- LiPaVS4 in No. 74: DFT-r2SCAN energy above the ground-state hull 0.0 meV per atom, crystal binding energy relative to isolated atoms 5.13 eV per atom, density 4.64 g/cm^3, formation energy with SOC -1.649 eV per atom
- CaZn2Si2 in No. 139: DFT-r2SCAN average Ca Bader charge 1.41 e, average Zn Bader charge 0.04 e, average Si Bader charge -0.74 e
- Ga4Al3Sb4As3 in Imm2: DFT (LDA) directional harmonic mean hole mass ⟨1/mh*⟩⁻¹ 0.109 m_0
- SZO in No. 62: DFT-r2SCAN C11 273 GPa, C12 90.3 GPa, C13 113 GPa, C22 287 GPa, C23 101 GPa, C33 270 GPa
- RbCdCrBr6 in No. 149: r2SCAN+U+rVV10 net magnetization 0.12 T
- praseodymium indate perovskite, point defect Pr_i, under the most favorable growth conditions for the defect: r2SCAN with HSE06 band edges (remark: further charges may be stable) energy of formation for net charge +2 with the electron chemical potential at the VBM 1.09 eV, energy of formation for net charge +1 with the electron chemical potential at the VBM 4.13 eV, energy of formation for net charge 0 with the electron chemical potential at the VBM 8.32 eV
- Mn6AlSi (010) in No. 12, slab: large: RPBE (remark: relaxed again to an a axis 14% shorter than its try's) OH adsorption energy (RPBE) -0.79 eV
- NaYb(BH4)4 in No. 15: DFT-r2SCAN energy above the ground-state hull 36 meV per atom, crystal binding energy relative to isolated atoms 3.25 eV per atom, density 1.91 g/cm^3, formation energy with SOC -0.289 eV per atom
- MgMnO(PO4) in Cc: r2SCAN+U energy above the ground-state hull 46 meV per atom, density 3.62 g/cm^3
- Au2ZrTiO5 in No. 2: r2SCAN+U density 7.74 g/cm^3, energy above the lowest-energy combination of other phases 128 meV per atom
- ZrGa2-type TiAl2, point defect Si_Al (site 1 of 3), on 1 of 24 sublattice sites: DFT-r2SCAN lattice constant a 3.897 Å, lattice parameter b 12.08 Å, lattice parameter c 3.980 Å, avg. dopant–NN distance (12 neighbors) 2.775 Å, change in cell volume per atom -0.525 %
- HfTiWSn in No. 99: PET-OMat-S (machine-learned potential) E_form -0.19 eV per atom
- FeTiRuO6 in No. 163: r2SCAN+U calculated Eg 0.78 eV
- carbon tetrafluoride in No. 36, pressurized to 3 GPa: HSE06+D3 (remark: doubtful) directional harmonic mean hole mass ⟨1/mh*⟩⁻¹ 5.705 m_0
- MgHgS2 in No. 8: PET-OMAD-S (machine-learned potential) B0 53 GPa
- Ti3Ta2C4 in No. 12: DFT-r2SCAN ε2 at 3 eV excluding the intraband (Drude) term 14, ε2 at 5 eV excluding the intraband (Drude) term 9.6
- LaPd2Al2 in No. 139: DFT-r2SCAN Al 3p electron count per atom (filled states) 2.1, mean energy of the filled aluminum 3p states measured from the Fermi level -2.52 eV
- AlGaAs2 (001) [P-4m2] [zincblende (100)]/BaMoO4 (001) [I4_1/a] interface: r2SCAN+rVV10 with HSE06 band edges Ev(AlGaAs2) - Ev(BaMoO4) 4.45 eV, Ec(AlGaAs2) - Ec(BaMoO4) 0.677 eV
- La2AgZn3Sn4 in P-4m2: DFT-r2SCAN electronic density of states at the Fermi level N(EF) 0.25 per eV per atom
- ScInTeO6 in No. 163: DFT-r2SCAN shear modulus 76.9 GPa, Young's modulus of elasticity 199 GPa, Poisson ratio 0.30, density 5.87 g/cm^3, bulk modulus (K) 157 GPa, universal anisotropy 0.17
- Sc12Co5Ga in Immm: DFT-r2SCAN C11 139 GPa, C12 49.0 GPa, C13 53.3 GPa, C22 115 GPa, C23 43.9 GPa, C33 135 GPa
- Fm-3m HfO2(111) on R-3m RbErS2(0001): r2SCAN+rVV10 with HSE06 band edges (remark: 4f levels left out) Ev(HfO2) - Ev(RbErS2) -4.82 eV, Ec(HfO2) - Ec(RbErS2) -2.55 eV
- ReO3-type uranium(VI) oxide: DFT-HSE06 cell volume per atom 17.3 A^3/atom; vs measured: volume = 18.06 Å³/atom (diffraction)
- Cu2GaAlSe2S2 in C2, N on Se's site: r2SCAN with HSE06 band edges (remark: further charges may be stable) acceptor ionization energy (-1/0) 0.45 eV, (-1/0) acceptor level below the conduction band 1.72 eV
- ZnGeAs0.214P1.786 in I-42d, random alloy: DFT-r2SCAN cell volume per atom 20.2 A^3/atom
- palladium diphosphide in No. 15: DFT-r2SCAN wavenumber ν̃ of the most intense IR line 290 cm⁻¹, absolute infrared intensity of the most intense band 118 km/mol, total IR intensity 278 km/mol, highest infrared-active longitudinal optical mode frequency 436 cm⁻¹
- K2PrBr5 in Pnma: r2SCAN+rVV10 E_form -2.13 eV per atom
- OsNbO4 in P-421m: DFT-r2SCAN E_form -2.02 eV per atom
- La2Ag2O2TeSe in No. 99: HSE06 + SOC intrinsic a-axis conductivity per unit relaxation time (σa/τ) at T = 900 K 4.4e-05 ×10¹⁸ per Ω m s, relaxation-time-normalized electrical conductivity of the undoped crystal parallel to the c axis at 900 K 2.6e-05 ×10¹⁸ per Ω m s
- Sn8Po(CN)(SCN)7F8 in No. 8: r2SCAN+rVV10 magnetization M 0.00 μ_B/atom
- Ca3YPd8 in R3m: DFT-r2SCAN real part of the relative permittivity at 633 nm -5.5, optical dielectric constant (imaginary part, 633 nm) 17
- VWPt6 in No. 187: DFT-r2SCAN (remark: metallic, and in good metals electrons carry most of the heat) electronic contribution to the thermal conductivity at room temperature (Wiedemann–Franz law) 37 W/(m·K), bulk modulus divided by modulus of rigidity 2.68, vl 4.62 km s⁻¹, transverse elastic wave velocity vt 2.31 km s⁻¹, mean sound velocity vm 2.59 km s⁻¹, θ_Debye 312 K, theoretical minimum κL 0.84 W/(m·K)